Calculated properties

HfSBr (space group R3m)
functional: r2SCAN+rVV10
remark: the magnetic order is undecided
largest atomic moment: 0.27 μB
magnetisation: 0.13 T
size of the spin polarisation at Fermi level: 75 %
lead of parallel spins over the best other order: 0.0 meV per magnetic atom

tantalum niobium iron arsenide TaNb4Fe4As4 (space group I4/m, no. 87)
functional: DFT-r2SCAN
largest atomic moment: 2.57 μB
magnetisation: 0.00 T
size of the spin polarisation at Fermi level: 0.00 %
lead of parallel spins over the best other order: -18 meV per magnetic atom

nickel vanadium oxide NiV2O6 (space group P2_1/c, no. 14)
functional: r2SCAN+U
remark: the magnetic order is undecided
largest atomic moment: 1.67 μB
magnetisation: 0.25 T
lead of parallel spins over the best other order: 0.0 meV per magnetic atom

Ba7PbCu4Ir4O24 (space group P2, no. 3)
functional: r2SCAN+U
largest atomic moment: 1.10 μB
magnetisation: 0.00 T
lead of parallel spins over the best other order: -21 meV per magnetic atom

bismuth ruthenium fluoride BiRuF7 (space group I4/m, no. 87)
functional: r2SCAN+rVV10
remark: the magnetic order is undecided
largest atomic moment: 1.15 μB
magnetisation: 0.18 T

nickel cobalt sulfide Ni3Co6S8 (space group R3m, no. 160)
functional: r2SCAN+rVV10
largest atomic moment: 1.01 μB
magnetisation: 0.02 T
size of the spin polarisation at Fermi level: 12 %

KFe10GaGe2As2 (space group Pm)
functional: DFT-r2SCAN
largest atomic moment: 2.83 μB
magnetisation: 1.27 T
size of the spin polarisation at Fermi level: 24 %
lead of parallel spins over the best other order: 25 meV per magnetic atom

Ti2TaMn3Ge3 (space group Amm2)
functional: DFT-PBEsol
remark: the magnetic order is undecided
largest atomic moment: 0.47 μB
magnetisation: 0.01 T
size of the spin polarisation at Fermi level: 1 %
lead of parallel spins over the best other order: 0.0 meV per magnetic atom

intermetallic CaFe4Al8 (space group I4/mmm, no. 139)
functional: DFT-r2SCAN
largest atomic moment: 2.13 μB
magnetisation: 0.48 T
size of the spin polarisation at Fermi level: 35 %
lead of parallel spins over the best other order: 26 meV per magnetic atom
observed: ordered moment 0.714 μB (for Fe, 4 K, neutron powder diffraction)

Cs6SiS4 (space group P63mc)
functional: r2SCAN+rVV10
remark: the magnetic order is undecided
largest atomic moment: 0.07 μB
magnetisation: 0.04 T
size of the spin polarisation at Fermi level: 40 %

HfMnNiZn2Ge4 (space group Amm2, no. 38)
functional: DFT-r2SCAN
remark: the magnetic order is undecided
largest atomic moment: 3.91 μB
magnetisation: 0.12 T
size of the spin polarisation at Fermi level: 2 %
lead of parallel spins over the best other order: -11 meV per magnetic atom

W4Co2C (space group Fd-3m)
functional: DFT-r2SCAN
largest atomic moment: 0.97 μB
magnetisation: 0.24 T
size of the spin polarisation at Fermi level: 35 %
lead of parallel spins over the best other order: 11 meV per magnetic atom

CrSi2O5 (space group C2/m, no. 12)
functional: r2SCAN+U
largest atomic moment: 2.90 μB
magnetisation: 0.00 T
lead of parallel spins over the best other order: -311 meV per magnetic atom

manganese scandium hafnium selenide MnSc2HfSe6 (space group P6_3/mcm, no. 193)
functional: r2SCAN+rVV10
remark: the magnetic order is undecided
largest atomic moment: 4.16 μB
magnetisation: 0.23 T
size of the spin polarisation at Fermi level: 34 %
lead of parallel spins over the best other order: 1 meV per magnetic atom

zinc indium oxide Zn2InO4 (space group P2/m, no. 10)
functional: DFT-r2SCAN
largest atomic moment: 0.57 μB
magnetisation: 0.00 T
lead of parallel spins over the best other order: -7 meV per magnetic atom

aluminum vanadium oxide Al2VO5 (space group C2/c, no. 15)
functional: DFT-r2SCAN
largest atomic moment: 0.78 μB
magnetisation: 0.00 T
lead of parallel spins over the best other order: -3 meV per magnetic atom